First-principles data

Compound	Symmetry	Case	Method	Remark	Result	experiment
Mg2ScTaO6	R3	at 300 K	r²SCAN	-	wavenumber below which vibrational modes carry 50% of the heat current 70 cm-1; wavenumber below which vibrational modes carry 90% of the heat current 169 cm-1	-
tetragonal Ta₄FeSi	P4/mcc	-	r²SCAN	-	largest sphere-integrated spin magnetic moment 1.58 μ_B	-
hexagonal ordered Si₀.₅Ge₀.₅	P6̄m2	-	r²SCAN	-	lowest optical phonon frequency at Γ (imaginary shown as negative) 65.32 cm-1	-
LaAlSi2	P-3m1	-	SevenNet-l3i5 (machine-learned potential)	-	mean atomic volume 21.6 Å³ per atom	volume = 21.80 Å³/atom (diffraction)
rhombohedral IrTe₆I₃	R3̄c	at T = 300 K	r2SCAN+rVV10	-	lattice component of thermal conductivity (κ_l) 1.0 W/mK; isotopically pure lattice thermal conductivity 1.0 W/mK; lattice thermal conductivity κ_L for 100 nm grains 0.82 W/mK; phonon thermal diffusivity 0.86 mm²/s; constant-volume volumetric heat capacity ρc_v 1.17 MJ/(m³ K); heat-capacity-weighted anharmonic linewidth-to-frequency ratio in percent 1.7	-
HfZrCS	P-6m2	Se substituting for S (next to 6 Hf), 1 in 8	r2SCAN+D3(BJ)	-	density of states within about 0.4 eV of the Fermi energy 0.208 states/eV per atom	-
amorphous La50Hf20Y16Ta14 oxide	-	-	r2SCAN+rVV10	a learned potential made the glass	specific heat capacity in the harmonic approximation at 100 K 0.153 J g⁻¹ K⁻¹; specific heat capacity in the harmonic approximation at 150 K 0.218 J g⁻¹ K⁻¹; specific heat capacity in the harmonic approximation at 200 K 0.265 J g⁻¹ K⁻¹; specific heat capacity in the harmonic approximation at 250 K 0.298 J g⁻¹ K⁻¹; specific heat capacity in the harmonic approximation at 300 K 0.320 J g⁻¹ K⁻¹; specific heat capacity in the harmonic approximation at 400 K 0.348 J g⁻¹ K⁻¹	-
MgWSe4	P2/c	-	r²SCAN	-	formation energy -0.54 eV/atom	-
orthorhombic Ca₃NbN₃	Cmcm	-	r²SCAN	-	u_rms(N) along a at 298 K 0.083 angstrom; root-mean-square displacement of nitrogen atoms along b at 298 K 0.092 angstrom; u_rms,∥c(N, 298 K) 0.099 angstrom	-
monoclinic Rb₂UBr₅F	Cm	-	r2SCAN+U shifted to the HSE06 gap	-	n (λ = 589 nm, E nearly ⊥ bc) 1.72; refractive index along the b axis at 589 nm 1.74; refractive index at 589 nm at 5° to the c axis 1.74	-
monoclinic La₄RuSi	C2/c	-	r²SCAN	-	elastic tensor component C11 69.8 GPa; elastic tensor component C12 24.6 GPa; elastic tensor component C13 28.5 GPa; elastic tensor component C22 53.0 GPa; elastic tensor component C23 17.4 GPa; elastic tensor component C33 70.2 GPa	-
triclinic C₁₂H₁₀P₂Te₂	P1	P = 6 GPa	r2SCAN+D3(BJ)	-	calculated bandgap energy 0.39 eV	-
Co6ZnAl	P4/mmm	-	r²SCAN	-	net spin moment 1.28 μ_B/atom	-
monoclinic Nd₂HgO₄	C2/m	(100) surface, outermost layer O, subsurface O and NdHg	r²SCAN	-	outward relaxation of surface O atoms relative to the slab center -0.13 angstrom	-
Ca2Cu4GaSn3	P-4m2	-	r²SCAN	-	colour parameter L* 80; a* value 5; CIELAB b* 17; chroma C* 18	-
orthorhombic MgFeInO₄	Imma	at T = 600 K	r2SCAN+U	-	third-order force as a percentage of the second-order force for classical thermal displacements 24; 4ph percentage of the scattering rate of heat-carrying modes 7; tunnelling contribution as a percentage of thermal conductivity 6	-